DFT results

formula  symmetry  case  theory  remark  result  experiment
Ca2Cu2Sn intermetallic  C2/c  -  DFT-r2SCAN  -  energy above the convex hull 69 meV per atom; cohesive energy (E_coh) 3.43 eV per atom; DOS at the Fermi level 0.25 per eV per atom; bare Sommerfeld coefficient 2.90 mJ/(mol K²); crystallographic density Dx 4.95 g/cm³; SOC-corrected formation energy -0.390 eV per atom  -
AuRuTe4  P2/m  -  r²SCAN+rVV10  -  energy above the convex hull 67 meV per atom; cohesive energy (E_coh) 3.60 eV per atom; DOS at the Fermi level 0.38 per eV per atom; bare Sommerfeld coefficient 5.40 mJ/(mol K²); crystallographic density Dx 8.53 g/cm³; SOC-corrected formation energy -0.175 eV per atom  -
ScNbCo2 intermetallic  P4/mmm  (110) surface plane, thickness t = 8.6 Å  PBEsol+DMFT  -  electronic specific heat coefficient 10.036 mJ/(mol K²)  -
NaBaSc(BO3)2  R-3  -  DFT-r2SCAN  -  S_vib(50 K) 21 J/(mol K); S_vib(100 K) 64 J/(mol K); S_vib(200 K) 148 J/(mol K); S_vib(298 K) 217 J/(mol K); S_vib(600 K) 366 J/(mol K); S_vib(1000 K) 494 J/(mol K)  -
Zr2VTe6 (zirconium vanadium telluride)  C2/m  -  r²SCAN+rVV10  -  energy above the convex hull 57 meV per atom; cohesive energy (E_coh) 4.38 eV per atom; DOS at the Fermi level 0.33 per eV per atom; bare Sommerfeld coefficient 7.02 mJ/(mol K²); crystallographic density Dx 6.29 g/cm³; SOC-corrected formation energy -0.829 eV per atom  -
K4CdP2 (potassium cadmium phosphide)  R-3m  -  DFT-PBEsol  -  isotropically averaged linear thermal expansion coefficient (TEC) at 300 K 25.99 ×10⁻⁶ K⁻¹; basal-plane linear expansion coefficient α⊥ at 300 K 34.32 ×10⁻⁶ K⁻¹; linear thermal expansion coefficient parallel to the c axis at 300 K 9.330 ×10⁻⁶ K⁻¹; thermodynamic Grüneisen parameter γth at 300 K 1.208; isobaric heat capacity at 300 K 172.76 J/(mol K); S(298.15 K) 298.06 J/(mol K)  -
UFe4Al8 intermetallic  I4/mmm  -  DFT-r2SCAN  -  energy above the convex hull 0.0 meV per atom; cohesive energy (E_coh) 4.38 eV per atom; DOS at the Fermi level 0.53 per eV per atom; bare Sommerfeld coefficient 16.2 mJ/(mol K²); crystallographic density Dx 5.88 g/cm³; SOC-corrected formation energy -0.313 eV per atom  density = 5.85 g/cm³ (ThMn12 type)
amorphous Sb32Te55Se13  -  -  r²SCAN+rVV10  a learned potential made the glass  vibrational entropy at 300 K 6.01 k_B per atom; ZPE 17.4 meV per atom  -
Sc6ZrIn5 intermetallic  Immm  -  DFT-r2SCAN  -  energy above the convex hull 51 meV per atom; cohesive energy (E_coh) 3.94 eV per atom; DOS at the Fermi level 0.76 per eV per atom; bare Sommerfeld coefficient 21.5 mJ/(mol K²); crystallographic density Dx 5.71 g/cm³  -
Heusler LuPd2In  Fm-3m  -  DFT-r2SCAN  -  energy above the convex hull 0.0 meV per atom; cohesive energy (E_coh) 4.62 eV per atom; DOS at the Fermi level 0.43 per eV per atom; bare Sommerfeld coefficient 4.08 mJ/(mol K²); crystallographic density Dx 11.29 g/cm³  -
Zr3FeIr2Ga2Al  Cm  -  DFT-r2SCAN  -  energy above the convex hull 55 meV per atom; cohesive energy (E_coh) 5.79 eV per atom; DOS at the Fermi level 0.26 per eV per atom; bare Sommerfeld coefficient 5.58 mJ/(mol K²); crystallographic density Dx 9.67 g/cm³; SOC-corrected formation energy -0.757 eV per atom  -
MgWO4 (magnesium tungsten oxide)  Cmcm  -  DFT-PBEsol  -  lowest optical phonon frequency at Γ (imaginary shown as negative) 87.93 cm-1; ε∞ (isotropic average) 3.265; isotropically averaged linear thermal expansion coefficient (TEC) at 300 K 11.16 ×10⁻⁶ K⁻¹; thermodynamic Grüneisen parameter γth at 300 K 0.819; isobaric heat capacity at 300 K 111.30 J/(mol K); S(298.15 K) 118.62 J/(mol K)  MgWO4 (P2/c): linear thermal expansion coefficient = 8.26 10⁻⁶/K (along b, 303 to 873 K, high-temperature powder XRD), heat capacity = 26.14 cal/(mol K) (298 K); MgWO4 (monoclinic, P2/c): standard entropy = 101.2 J/(mol K) (298 K)
KMgBi  P4/nmm  -  r²SCAN+rVV10  -  Cv (T = 50 K) 34.2 J/(mol K); Cv (T = 100 K) 56.4 J/(mol K); Cv (T = 200 K) 69.0 J/(mol K); Cv (T = 298 K) 72.0 J/(mol K); Cv (T = 600 K) 74.1 J/(mol K); Cv (T = 1000 K) 74.7 J/(mol K)  -
RaAgO2 (radium silver oxide)  P4/mmm  -  DFT-r2SCAN  -  energy above the convex hull 0.0 meV per atom; cohesive energy (E_coh) 4.01 eV per atom; DOS at the Fermi level 0.15 per eV per atom; bare Sommerfeld coefficient 1.44 mJ/(mol K²); crystallographic density Dx 8.51 g/cm³; SOC-corrected formation energy -1.510 eV per atom  -
CrV2Te6 (chromium vanadium telluride)  C2/m  -  r²SCAN+rVV10  -  energy above the convex hull 86 meV per atom; cohesive energy (E_coh) 3.59 eV per atom; DOS at the Fermi level 0.47 per eV per atom; bare Sommerfeld coefficient 10.08 mJ/(mol K²); crystallographic density Dx 6.52 g/cm³; SOC-corrected formation energy -0.406 eV per atom  -
Ca2CuGa7 intermetallic  P-4m2  -  DFT-r2SCAN  -  energy above the convex hull 10 meV per atom; cohesive energy (E_coh) 3.22 eV per atom; DOS at the Fermi level 0.22 per eV per atom; bare Sommerfeld coefficient 5.1 mJ/(mol K²); crystallographic density Dx 5.54 g/cm³  -
tongbaite (Cr3C2)  -  -  DFT-r2SCAN  -  energy above the convex hull 16 meV per atom; cohesive energy (E_coh) 5.13 eV per atom; DOS at the Fermi level 0.37 per eV per atom; bare Sommerfeld coefficient 4.35 mJ/(mol K²); crystallographic density Dx 6.71 g/cm³  cohesive energy = 5.67 eV per atom (orthorhombic, atomization energy from thermochemical data at 298 K), density = 6.68 g/cm³ (288 to 298 K)
cubic perovskite BaNbO3  Pm-3m  5 GPa  PET-OMAD-S (machine-learned potential)  -  lowest optical phonon frequency at Γ (imaginary shown as negative) 140.5 cm-1; isotropically averaged linear thermal expansion coefficient (TEC) at 300 K 6.168 ×10⁻⁶ K⁻¹; thermodynamic Grüneisen parameter γth at 300 K 1.454; isobaric heat capacity at 300 K 101.65 J/(mol K); S(298.15 K) 107.65 J/(mol K)  -
BaSe3 (barium selenide)  P-421m  -  r²SCAN+rVV10, harmonic  -  highest phonon frequency from r2SCAN with van der Waals corrections 255 cm-1; harmonic vibrational entropy at 298 K from r2SCAN 172.0 J/(mol K); r²SCAN minimum phonon frequency (negative if imaginary, otherwise set to 0) 0 cm-1  -
TiTe2 (titanium telluride)  R-3m  two-dimensional (2D) nanosheet, thickness of 2 layers  PBEsol+DMFT  -  electronic specific heat coefficient 4.233 mJ/(mol K²)  -
L21 Co2ZnGe  -  -  r²SCAN, harmonic, at constant volume  -  harmonic phonon specific heat Cph at 298 K using the r2SCAN functional 92.4 J/(mol K)  -
h-BN  P63/mmc  -  r²SCAN+rVV10  -  Cv (T = 50 K) 1.4 J/(mol K); Cv (T = 100 K) 4.8 J/(mol K); Cv (T = 200 K) 12.2 J/(mol K); Cv (T = 298 K) 19.4 J/(mol K); Cv (T = 600 K) 35.0 J/(mol K); Cv (T = 1000 K) 43.2 J/(mol K)  heat capacity = 20.2 J/(mol K) (hexagonal, ceramic, 298 K, commercial hot-pressed grade, >99% BN, 19% porosity)
CdAlBiS (cadmium aluminum bismuth sulfide)  R3m  -  PET-OMAD-S (machine-learned potential)  -  S(298.15 K) 153.48 J/(mol K)  -
Hf3Zr3FeAl2 intermetallic  P-62m  -  DFT-r2SCAN  -  energy above the convex hull 36 meV per atom; cohesive energy (E_coh) 5.61 eV per atom; DOS at the Fermi level 0.98 per eV per atom; bare Sommerfeld coefficient 20.88 mJ/(mol K²); crystallographic density Dx 8.50 g/cm³; SOC-corrected formation energy -0.281 eV per atom  -
BaFe2AsN2  P21/m  -  DFT-r2SCAN  -  energy above the convex hull 72 meV per atom; cohesive energy (E_coh) 4.46 eV per atom; DOS at the Fermi level 0.35 per eV per atom; bare Sommerfeld coefficient 4.98 mJ/(mol K²); crystallographic density Dx 5.37 g/cm³  -
ScNb2Ge2  P4/mbm  -  DFT-r2SCAN  -  energy above the convex hull 102 meV per atom; cohesive energy (E_coh) 5.55 eV per atom; DOS at the Fermi level 0.39 per eV per atom; bare Sommerfeld coefficient 4.55 mJ/(mol K²); crystallographic density Dx 7.20 g/cm³  -
SrCa3Ge2 (strontium calcium germanide)  Pmc21  -  DFT-r2SCAN  -  Cv (T = 50 K) 57.0 J/(mol K); Cv (T = 100 K) 109.2 J/(mol K); Cv (T = 200 K) 137.4 J/(mol K); Cv (T = 298 K) 144.0 J/(mol K); Cv (T = 600 K) 148.2 J/(mol K); Cv (T = 1000 K) 149.4 J/(mol K)  -
Co3Ru  P-6m2  -  DFT-r2SCAN  -  energy above the convex hull 150 meV per atom; cohesive energy (E_coh) 4.97 eV per atom; DOS at the Fermi level 0.63 per eV per atom; bare Sommerfeld coefficient 5.92 mJ/(mol K²); crystallographic density Dx 9.97 g/cm³  -
KTcCl6 (potassium technetium chloride)  R-3m  under +2.25% shear between [1-100] and [11-20]  PBEsol+DMFT  -  electronic specific heat coefficient 60.352 mJ/(mol K²)  -
Sc4C (scandium carbide)  P-3m1  -  DFT-r2SCAN  -  energy above the convex hull 86 meV per atom; cohesive energy (E_coh) 5.01 eV per atom; DOS at the Fermi level 0.59 per eV per atom; bare Sommerfeld coefficient 7.00 mJ/(mol K²); crystallographic density Dx 3.03 g/cm³  -
Ti5Sn3  P63/mcm  -  r²SCAN, harmonic  -  harmonic vibrational entropy at 298 K from r2SCAN 251.2 J/(mol K); r2SCAN wavenumber of the highest optical mode at Γ excluding the non-analytical term 322 cm-1; r²SCAN minimum phonon frequency (negative if imaginary, otherwise set to 0) 0 cm-1; frequency of the lowest-lying optic mode at the Brillouin-zone centre (r²SCAN, imaginary taken as negative) 78 cm-1; mode-averaged phonon frequency ω_avg from the r2SCAN meta-GGA 183 cm-1; zero-point energy (r2SCAN) 34.0 meV per atom  -
Y2TiN2 (yttrium titanium nitride)  Cmm2  -  PET-OMat, harmonic, on a structure that the potential relaxed and DFT didn't  -  upper-to-lower edge frequency ratio of the lowest phonon band gap (machine-learning potential, 1 if no gap) 1.01; EZP (ML potential) 52.4 meV per atom; MLIP vibrational entropy S_vib at 298 K 114.5 J/(mol K)  -